PBEsol gives tantalum(II) oxide (R$\bar{3}$m) (constrained to the VO lattice) a DOS near E$_F$ (about ±0.2 eV) of 0.331 states/eV per atom and an average electron speed at the Fermi level of 9.919 10⁵ m/s.
HSE06 predicts that nickel tungsten oxide (C2/m) has a calculated E$_g$^dir of 4.85 eV and a calculated band gap with SOC of 4.66 eV. When NiWO4 (P2/c) is measured, the smallest direct gap is 3.0 eV (nanostructure, UV-Vis-NIR absorbance). When NiWO4 (wolframite, P2/c) is measured, the band gap is 2.97 eV.
r²SCAN+rVV10 with HSE06 band edges predicts that VTe$_2$/ML ZrSe$_3$ (remark: this method failed a lab check: a barrier's change between two contacts, against spectra) has a Schottky barrier height for electrons of 0.389 eV and a Schottky barrier height for holes of 0.835 eV.
r2SCAN predicts that YbPS$_3$ (P2$_1$/c) has a ΔE$_f$ of -1.22 eV atom⁻¹.
r²SCAN+rVV10 predicts that melt-quenched amorphous Ta–La–O (23.3 at.% Ta, 7.4 at.% La and 69.3 at.% O) (remark: a learned potential made the glass) has a material density of 7.45 g cm⁻³.
r2SCAN predicts that the La-Pd-Pt compound La$_4$PdPt (P4/mcc) has a first-neighbor distance r(La–Pt) of 3.12 angstrom and a first-neighbor distance r(La–Pd) of 3.16 angstrom.
the study of a defect (r²SCAN+rVV10, against HSE06's band edges) gives a Br atom occupying a S lattice site (BrS) in tungstenite (tungsten(IV) sulfide) (P6$_3$/mmc) a mid-gap defect formation energy in the most favourable chemical-potential limit of 1.65 eV.
RPA+ on r²SCAN's orbitals predicts that V$_{O}$-mediated N$_{O}$ diffusion in titanium(IV) oxide (rutile, q=+1) (remark: The test that the top is a first-order saddle didn't settle; this method missed its lab check) has a ΔE$_m$ for three-dimensional migration of 1.38 eV.
PBEsol gives Ca3Y3As2PS3 (Cm) a volume of 23.1 Å^3/atom.
r2SCAN gives a Hg$_3$STe$_2$(100) slab (I$\bar{4}$m2) (film thickness 4.5 Å) an average nearest-neighbor distance ⟨d$_{NN}$⟩ of 2.633 angstrom, a distance between the top and bottom atomic planes of the slab of 3.514 angstrom and a closest atom–atom distance of 2.474 angstrom.
SCAN gives IrF4 (Fdd2) (at 7.5 GPa) (remark: doubtful: the smearing may have much effect on the result) a magnetic moment of 0.20 μB/atom.
r2SCAN predicts that the (30-31) surface of Mn6GeSi (P-6m2) has a γ$_{surf}$ of 1.55 J m⁻².